Computed values

r2SCAN+rVV10 run on SnIn4Se7 [No. 164] finished: lattice parameter a = 3.998 Å, c-axis lattice parameter = 22.26 Å, volumetric mass density = 6.096 g/cm3, average nearest-neighbor distance = 2.751 Å
HSE06 run on ZrTiO4 [No. 65] finished: calculated direct band gap = 3.87 eV, calculated band gap with SOC = 3.68 eV [experiment: ZrTiO4 (alloy, Pbcn): band gap = 3.65 eV (diffuse reflectance at room temperature)]
r2SCANh run on Al3Ga3PAs5 [No. 146] finished: calculated VBM–CBM gap = 1.8 eV
r2SCAN run on Sr2In2Sn [No. 12] finished: interband part of Im ε(ω) at a photon energy of 0.5 eV = 16, interband part of Im ε(ω) at a photon energy of 0.75 eV = 19, interband part of Im ε(ω) at a photon energy of 1 eV = 17, interband part of Im ε(ω) at a photon energy of 1.25 eV = 20, interband part of Im ε(ω) at a photon energy of 1.5 eV = 20, interband part of Im ε(ω) at a photon energy of 2 eV = 19
r2SCAN run on Ba2YAlO5 [No. 14] finished: B/G ratio = 1.65, longitudinal sound velocity vL = 5.32 km s⁻¹, transverse sound velocity = 3.08 km s⁻¹, Debye velocity = 3.42 km s⁻¹, Debye characteristic temperature = 403 K, minimum phonon thermal conductivity = 1.0 W/(m·K)
HSE06 + spin-orbit coupling run on BaTi2O5 [No. 62], electrons as charge carriers finished: largest ratio of power factor to scattering time at 600 K = 16 ×10¹⁰ W/(m K² s), largest ratio of power factor to scattering time at 900 K = 23 ×10¹⁰ W/(m K² s)
r2SCAN+rVV10 run on LiBiIn2Cl6 [No. 14] finished: formation energy relative to the convex hull = 96 meV atom⁻¹, crystal binding energy relative to isolated atoms = 3.04 eV per atom, volumetric mass density = 4.08 g/cm3, spin-orbit-corrected formation energy per atom = -1.260 eV per atom
GFN1-xTB (tight binding) run on BN [No. 42], [001], [100] shear strain component = +4.5% finished: E_strained − E_unstrained = 17.53 meV atom⁻¹, shearing stress = 13.44 GPa
MS-PBEl run on Ba2CaMgN8 [No. 5] finished: average volume per atom = 17 Å³ per atom
r2SCAN+rVV10 run on C10H13AgO2S2 [No. 2] finished: C45 = -1.5 GPa, C46 = 0.8 GPa, C56 = 0.1 GPa
r2SCAN + spin-orbit coupling run on Ca2(Se2O5)(SeO3) [No. 2], electrons as charge carriers finished: largest ratio of power factor to scattering time at room temperature = 9.8 ×10¹⁰ W/(m K² s), largest ratio of power factor to scattering time at 600 K = 14 ×10¹⁰ W/(m K² s), largest ratio of power factor to scattering time at 900 K = 13 ×10¹⁰ W/(m K² s)
r2SCAN run on Al3CrS6 [No. 146] finished: Al 3p orbital occupancy per atom = 1.7, Cr 3d orbital occupancy per atom = 4.7, occupied Cr 3d band center relative to the valence band maximum = -1.77 eV, S 3p orbital occupancy per atom = 4.7, occupied S 3p band center relative to the valence band maximum = -2.61 eV
r2SCAN+rVV10 run on SiSe [No. 166] finished: calculated VBM–CBM gap = 0.0 eV
r2SCAN run on SmCdGa [No. 189] (remark: metallic, and in good metals electrons carry most of the heat) finished: B/G ratio = 1.45, longitudinal sound velocity vL = 4.14 km s⁻¹, transverse sound velocity = 2.48 km s⁻¹, Debye velocity = 2.75 km s⁻¹, Debye characteristic temperature = 288 K, minimum phonon thermal conductivity = 0.63 W/(m·K)
r2SCAN run on AgSn2Se3 [No. 71] finished: heat of formation = -0.4 eV per atom
r2SCAN run on NbCoGa [P-62m] finished: Nb 4d orbital occupancy per atom = 4.3, occupied Nb 4d band centre relative to EF = -2.77 eV, Co 3d orbital occupancy per atom = 7.8, occupied Co 3d band centre relative to EF = -2.32 eV, Ga 4s orbital occupancy per atom = 1.1, occupied Ga 4s band centre relative to EF = -7.54 eV